First-principles data

| Formula | Symmetry | measured | Method | Remark | Pugh ratio (K/G) | Longitudinal speed of sound [km s⁻¹] | S-wave velocity V_S [km s⁻¹] | Average sound velocity [km s⁻¹] | θ_Debye [K] | κ_ph,min [W/(m K)] |
|---|---|---|---|---|---|---|---|---|---|---|
| NiPt2F8 | C2/m | - | r2SCAN+U | - | 2.69 | 3.62 | 1.80 | 2.02 | 258 | 0.74 |
| Ti₄CuGa₃ | No. 123 | - | r²SCAN | metallic, and in good metals electrons carry most of the heat | 1.68 | 6.03 | 3.47 | 3.85 | 464 | 1.2 |
| Ti2FeB2 | P4/mbm | - | r²SCAN | metallic, and in good metals electrons carry most of the heat | 1.17 | 9.24 | 5.84 | 6.43 | 881 | 2.5 |
| Te₃Se | No. 229 | - | r2SCAN+rVV10 | metallic, and in good metals electrons carry most of the heat | 7.19 | 3.36 | 1.15 | 1.31 | 126 | 0.33 |
| Li2PtH2 | Immm | - | r²SCAN | metallic, and in good metals electrons carry most of the heat | 1.61 | 3.60 | 2.10 | 2.33 | 323 | 0.94 |
| Ca₂MgRuO₆ | No. 14 | - | r²SCAN | - | 1.99 | 7.49 | 4.11 | 4.58 | 607 | 1.7 |
| YFe₆Ge₆ | No. 63 | Debye temperature = 486 K (calorimetric, T³ term of the heat capacity) | r²SCAN | metallic, and in good metals electrons carry most of the heat | 1.58 | 5.55 | 3.26 | 3.61 | 443 | 1.1 |
| HfBe | Cmcm | - | r²SCAN | metallic, and in good metals electrons carry most of the heat | 1.60 | 4.72 | 2.76 | 3.06 | 365 | 0.92 |
| TiVGaC | No. 164 | - | r²SCAN | metallic, and in good metals electrons carry most of the heat | 1.31 | 7.59 | 4.67 | 5.15 | 658 | 1.7 |
| Fe₄Co₈GaSi₃ | No. 166 | - | r²SCAN | metallic, and in good metals electrons carry most of the heat | 1.90 | 6.98 | 3.88 | 4.32 | 577 | 1.7 |
| ordered Hf₀.₅Ti₀.₅Nb₃ | No. 65 | - | r²SCAN | metallic, and in good metals electrons carry most of the heat | 5.04 | 4.65 | 1.84 | 2.09 | 236 | 0.67 |
| IrPt₃B₂ | No. 12 | - | r²SCAN | metallic, and in good metals electrons carry most of the heat | 4.78 | 4.38 | 1.77 | 2.00 | 254 | 0.80 |
| C₁₀H₈Cl₂N₂S₂Sn | No. 15 | - | r2SCAN+rVV10 | - | 2.09 | 2.96 | 1.60 | 1.78 | 226 | 0.62 |
| Rb₂SiS₃ | No. 12 | - | r2SCAN+rVV10 | - | 2.27 | 3.45 | 1.82 | 2.03 | 197 | 0.42 |
| Sc₆TeSe₅ | No. 12 | - | r²SCAN | metallic, and in good metals electrons carry most of the heat | 2.00 | 5.11 | 2.80 | 3.12 | 335 | 0.78 |
| ordered TaW₀.₂₅Mo₀.₇₅ | No. 47 | - | r²SCAN | metallic, and in good metals electrons carry most of the heat | 3.14 | 4.83 | 2.28 | 2.57 | 300 | 0.80 |
| Y₃Rh₄In | No. 123 | - | r²SCAN | metallic, and in good metals electrons carry most of the heat | 2.95 | 4.60 | 2.22 | 2.50 | 279 | 0.71 |
| Y₄Fe₇Ge₆ | No. 229 | - | r²SCAN | metallic, and in good metals electrons carry most of the heat | 1.44 | 5.17 | 3.11 | 3.44 | 398 | 0.96 |
| Ba₂Gd(BO₃)₂Cl | No. 11 | - | r²SCAN | - | 2.47 | 4.81 | 2.46 | 2.76 | 324 | 0.84 |
| Ba3In2TeO9 | Immm | - | r²SCAN | - | 1.77 | 5.81 | 3.29 | 3.66 | 447 | 1.2 |
| Cs₃NpO₂Cl₄ | No. 15 | - | r2SCAN+rVV10 | - | 2.39 | 2.62 | 1.36 | 1.52 | 143 | 0.30 |
| AgZn₆Al₂ | No. 12 | - | r²SCAN | metallic, and in good metals electrons carry most of the heat | 2.00 | 4.26 | 2.33 | 2.60 | 307 | 0.78 |
| Y₃Zn₃Si | No. 44 | - | r²SCAN | metallic, and in good metals electrons carry most of the heat | 1.64 | 4.98 | 2.89 | 3.20 | 341 | 0.76 |
| Ag₂F₅ | No. 12 | - | r²SCAN | - | 2.62 | 3.01 | 1.51 | 1.70 | 209 | 0.57 |